## nickel titanate in R3c
r2SCAN+U results
electron effective mass in the ab plane: 2.6 m_e
electron effective mass along c: 9.7 m_e

## ZrSi2O6 in C2/c, at 300 K
DFT (r2SCAN) results
phonon frequency below which 50% of the heat is carried for a grain size of 100 nm: 102 cm^-1
phonon frequency below which 90% of the heat is carried for a grain size of 100 nm: 351 cm^-1

## Y3MgPt12 in P4/mmm
DFT (r2SCAN) results
density of electronic states at εF: 0.77 per eV per atom

## NiRuAl2 in P4/mmm
DFT (r2SCAN) results
zz component of the Ni electric-field-gradient tensor in its principal axis system: -3.34 ×10²¹ V/m²
Ni-site field-gradient asymmetry parameter: 0.00
magnitude of the Ni quadrupole coupling constant: 13.1 MHz
max. NQR freq. (Ni): 6.53 MHz
zz component of the Ru electric-field-gradient tensor in its principal axis system: 3.25 ×10²¹ V/m²
Ru-site field-gradient asymmetry parameter: 0.00

## a-(Ga2O3)0.204(In2O3)0.204(SiO2)0.408(ZnO)0.183
r2SCAN+rVV10 results
remark: a learned potential made the glass
material density: 4.87 g/cm³

## 4H-SiC in P63mc, Cl on C's site next to interstitial N
hybrid DFT (HSE06) results
defect magnetic moment μ in the q = 0 state: 0 μB
defect magnetic moment μ in the q = -1 state: 1 μB

## Ti3B3N in Cmcm
DFT (r2SCAN) results
shear modulus G: 193 GPa
Young's modulus (Y): 461 GPa
negative ratio of transverse to axial strain: 0.19
D_calc: 4.79 g/cm³
modulus of hydrostatic compression: 248 GPa
universal anisotropy: 0.15

## tin diselenide in I-42d
vdW-DF2 results
remark: doubtful: it relaxed to a cell whose proportions differ from the given one's by over 8%
average volume per atom: 35 Å^3/atom
measured: SnSe2 (P-3m1): volume 25.74 Å³/atom (diffraction)

## In5GaAsP3Sb2 in P1
HISS results
average volume per atom: 27 Å^3/atom

## ullmannite-type IrSbSe
TASK results
photon energy at which the absorption coefficient reaches 10 μm⁻¹: 2.260 eV
spectral reflectance at 589 nm: 42.08 %
refractive index at a wavelength of 589 nm: 4.674
imaginary refractive index (589 nm): 0.295
refractive index at a wavelength of 193 nm: 1.875
imaginary refractive index (193 nm): 2.408

## Y2AlSb in Amm2
r2SCAN+rVV10 results
E_f: -0.9 eV atom⁻¹

## KPN2 in Fd-3m
DFT (r2SCAN) results
remark: doubtful
mh* (harmonic average over directions): 0.708 m_e

## C10H14CoN8O2 in P-1
r2SCAN+rVV10 results
average volume per atom: 10 Å^3/atom
measured: volume 10.46 Å³/atom (293 K, diffraction)

## Cu2CdSnSTe3 in Cm, at 0.5 GPa
HISS+SOC results
calculated minimum direct energy gap: 1.070 eV

## RbKBr2 in P4/mmm
hybrid DFT (HSE06) results
calculated direct band gap: 5.56 eV
calculated Eg^SOC: 5.38 eV
calculated spin-orbit-corrected direct band-gap energy: 5.38 eV

## Pd2AlSn in P21/c
hybrid DFT (HSE06) results
average volume per atom: 17 Å^3/atom

## CuAg3In2 in P1
PET-OMat-S (machine-learned potential) results
bulk modulus B0: 75 GPa

## TiCo3Al2 in P4/mmm
MS1 results
net spin moment: 0.2 μB per atom

## V2Te2O9 in P21/c, C at the O position (C_O), 4e (0.19, 0.64, 0.95)
r2SCAN with HSE06 band edges results
remark: further charges may be stable
number of unpaired electrons in the +4 charge state: 0.00
number of unpaired electrons in the +3 charge state: 1
number of unpaired electrons in the +1 charge state: 1
number of unpaired electrons in the -2 charge state: 0.00

## litharge (lead(II) oxide), Tl at the Pb position (Tl_Pb)
DD-RSH-CAM results
remark: further charges may be stable
charge-state transition level (+/0) referenced to the VBM: 0.43 eV
charge-state transition level (+/0) under the CBM: 1.94 eV
charge-state transition level (0/-) referenced to the VBM: 0.66 eV
charge-state transition level (0/-) under the CBM: 1.71 eV

## Ba3Ta2VO9 in P-3m1, at 300 K
r2SCAN+U results
median free path ℓ of the phonons that carry heat: 44 nm
v_median of heat-carrying phonons: 2.8 km s⁻¹
median τ of heat-carrying phonons: 13 ps

## Ca2IrRhGa in C2
PET-MAD-S 1.6 (machine-learned potential) results
VRH shear modulus G: 40.09 GPa
aggregate Young's modulus Y (VRH): 104.5 GPa
Poisson's ratio (Hill): 0.303
vL (polycrystal): 4.420 km s⁻¹
transverse elastic wave velocity in the polycrystal: 2.350 km s⁻¹
Debye temperature from elastic constants: 286.3 K

## Ti3C in R-3c
MACE-MPA-0 (machine-learned potential) results
E_f: -0.5 eV atom⁻¹

## Ge3AsP2 in C2/m
r2SCAN+rVV10 results
zz component of the As electric-field-gradient tensor in its principal axis system: -6.42 ×10²¹ V/m²
As-site field-gradient asymmetry parameter: 0.15
magnitude of the As quadrupole coupling constant: 48.3 MHz
max. NQR freq. (As): 24.2 MHz

## Zn2Mn(PO4)2 in P-1
hybrid DFT (HSE06) results
calculated direct band gap: 4.43 eV

## SrGaGe in P63/mmc
DFT (r2SCAN) results
1D u_rms(Sr) at 298 K: 0.099 angstrom
1D u_rms(Ga) at 298 K: 0.110 angstrom
1D u_rms(Ge) at 298 K: 0.096 angstrom

## La2CoIn8 in P4/mmm
DFT (r2SCAN) results
density of states within about 0.4 eV of the Fermi energy: 0.448 states/eV per atom

## Ca6Tl5Sn in Cmmm
DFT (r2SCAN) results
imaginary part of the dielectric constant due to interband transitions at 0.5 eV: 59
imaginary part of the dielectric constant due to interband transitions at 0.75 eV: 30
imaginary part of the dielectric constant due to interband transitions at 1 eV: 24
imaginary part of the dielectric constant due to interband transitions at 1.25 eV: 19
imaginary part of the dielectric constant due to interband transitions at 1.5 eV: 13
imaginary part of the dielectric constant due to interband transitions at 2 eV: 6.2

## Ti2Au2C in R-3m
DFT (r2SCAN) results
DOS at EF with SOC: 0.34 per eV per atom

## PrIrIn5 in P4/mmm, (100) face, terminated by half a plane of In over PrIrIn2
DFT (r2SCAN) results
azimuthally averaged tensile surface stress: 1.6 N/m

## Cu2NiSn in Pmmn
DFT (r2SCAN) results
partial DOS of Cu 3d states at EF per eV and Cu atom: 0.10
partial DOS of Ni 3d states at EF per eV and Ni atom: 0.55
partial DOS of Sn 5s states at EF per eV and Sn atom: 0.083
partial DOS of Sn 5p states at EF per eV and Sn atom: 0.39

## AlInN2 (010) [wurtzite (10-10)] deposited on Li3PO4 (101)
r2SCAN+rVV10 results
interface separation energy: 1.33 J/m²
minimum atom–atom distance between film and substrate: 1.85 angstrom
dipole potential step across the interface: 0.51 eV